Computed values

- BaCa7Br8F8 [P4mm]: vdW-DF3-opt2 net magnetic moment μ 0.00 μ_B/atom
- Nb2SbO7F [Cmmm, orthorhombic]: r2SCAN+rVV10 D_calc 5.55 g cm⁻³, ΔE vs. competing phases -34 meV per atom, energy of cohesion 5.95 eV atom⁻¹
- Al7Ni5Co2 [P2/m, monoclinic]: MACE-MPA-0 (machine-learned potential) G_Hill 79.84 GPa, aggregate Young's modulus Y (VRH) 207.9 GPa
- ZrO2 [Pca21, orthorhombic], temperature: 600: r2SCAN largest principal value of the r2SCAN BTE lattice thermal conductivity tensor at 600 K 5.32 W/(m K), lowest directional κ_L at 600 K (r2SCAN, phonon BTE) 4.18 W/(m K), ratio of κ_L in the most conductive direction to that in the least conductive at 600 K (Boltzmann transport, r²SCAN) 1.27, isotropic average of the lattice thermal conductivity tensor at 600 K without isotopic disorder (phonon Boltzmann equation, r2SCAN meta-GGA) 4.73 W/(m K), mean phonon Γ/ω at 600 K (r2SCAN BTE) 4.0 %, fractional contribution of intermode tunnelling to κ_ph at T = 600 K from the phonon Boltzmann equation in r2SCAN 17 %
- BaPoF6 [R-3]: r2SCAN formation enthalpy -3.05 eV atom⁻¹
- beta-TeI: r2SCAN+rVV10 D_calc 5.34 g cm⁻³, ΔE vs. competing phases 42 meV per atom, energy of cohesion 2.03 eV atom⁻¹; vs measured: density 5.56 g/cm³ (β, single crystal, X-ray density, X-ray diffraction)
- AlB2-type ZrB2 [P6/mmm, hexagonal]: PBEsol 300 K lattice-scattering resistivity in the basal plane 4.460 μΩ cm, phonon contribution to the c-axis resistivity at 300 K 5.624 μΩ cm, λ_ep 0.114, conduction-electron mean free path at 300 K 51.13 nm; vs measured: resistivity 10 μΩ cm (AlB2-type hexagonal, ceramic, 300 K, four-probe ac resistivity), resistivity 9.2 μΩ cm (hexagonal)
- CaTa2NbO6 [Immm]: r2SCAN volume 12.1 A^3/atom
- DyPo2 [Cmcm, orthorhombic]: r2SCAN D_calc 9.55 g cm⁻³, ΔE vs. competing phases 71 meV per atom, electronic density of states at the Fermi level N(E_F) 0.28 per eV per atom
- ThZr3 [Pm-3m]: r2SCAN+rVV10 volume 25.0 A^3/atom
- Ti2CN [P4/mmm, tetragonal]: PBE N(E) within ~0.4 eV of E_F 0.309 states/eV per atom
- HfLi2Rb2Se4 [C222, orthorhombic]: r2SCAN calculated energy gap 3.07 eV